Computed values

trigonal AgB (P-3m1, no. 164)
functional: HSE06
density of states N(E) averaged over approximately E<sub>F</sub> ± 0.2 eV: 0.287 states/eV per atom
average band velocity magnitude at E<sub>F</sub>: 9.815 10⁵ m/s

tetragonal Cu<sub>2</sub>RhTi (I4/mmm, no. 139), uniaxially strained by +3% along [100], zero transverse strain
functional: LDA (VWN)
density of states N(E) averaged over approximately E<sub>F</sub> ± 0.2 eV: 0.442 states/eV per atom
average band velocity magnitude at E<sub>F</sub>: 3.681 10⁵ m/s

orthorhombic MgRuZn (Imma, no. 74)
functional: SCAN+rVV10
density of states N(E) averaged over approximately E<sub>F</sub> ± 0.2 eV: 0.434 states/eV per atom

monoclinic AgBa<sub>4</sub>P (P2/m, no. 10)
functional: SG4
density of states N(E) averaged over approximately E<sub>F</sub> ± 0.2 eV: 0.996 states/eV per atom

hexagonal Mn<sub>3</sub>Sn (P6<sub>3</sub>/mmc, no. 194), P = 4 GPa
functional: HSE06
density of states N(E) averaged over approximately E<sub>F</sub> ± 0.2 eV: 0.382 states/eV per atom
spin polarization around the Fermi energy: -29.86 %
largest atomic spin magnetic moment: 3.532 μ_B
experiment: Mn3Sn (P63/mmc) at ambient pressure: ordered moment = 3 μB (for Mn, by neutron diffraction)

tetragonal Ni<sub>3</sub>TiZn<sub>2</sub>(110) (P4/mmm, no. 123), 3.8 Å thick
functional: r2SCAN
density of states N(E) averaged over approximately E<sub>F</sub> ± 0.2 eV: 0.743 states/eV per atom

orthorhombic B<sub>4</sub>CrMgMn<sub>2</sub> (Pmmm, no. 47)
functional: HSE06
density of states N(E) averaged over approximately E<sub>F</sub> ± 0.2 eV: 0.181 states/eV per atom

hexagonal GeZr<sub>5</sub> (P-62m, no. 189)
functional: r²SCAN+rVV10
density of states N(E) averaged over approximately E<sub>F</sub> ± 0.2 eV: 0.893 states/eV per atom